Calculated properties

Yb(NH2)2 in I4_1/amd by r2SCAN => density 4.97 g/cm³
MgHfSi2Te6 in R3 by r2SCAN => net moment 0.00 μB/atom
MnCo10B3 in Fm-3m, Cu at infinite dilution by r2SCAN => heat of solution of Cu 0.40 eV, heat of solution of Cu at saturation 0.40 eV, change of volume by one atom of Cu 0.4 Å³, excess of the heat at saturation over that from the element 0.00 eV
SrLaGaO4 in I4mm, at the lattice parameters of SrLaAlO4 by PBEsol (remark: without LO-TO splitting) => top optical phonon 734 cm-1; vs expt.: unstrained SrLaGaO4 (alloy, I4/mmm): highest zone-centre phonon = 663.2 cm⁻¹ (300 K, infrared reflectance fit)
Bi2Se3S in Cm by rVV10 => volume 28.0 Å³/atom
Ta5MoSi2 in P-4m2 by r2SCAN => reflectance at 589 nm 55.31 %, refractive index at 589 nm 3.823, extinction coefficient at 589 nm 3.310, refractive index at 193 nm 1.907, extinction coefficient at 193 nm 2.618
Ca3Au3In in Cmcm, (131) surface by r2SCAN => surface energy 0.75 J/m2
CaRu2B2 in I4/mmm by r2SCAN => colour CIELAB (L*) 67, colour CIELAB (a*) 2, colour CIELAB (b*) 2, colour CIELAB (C*) 3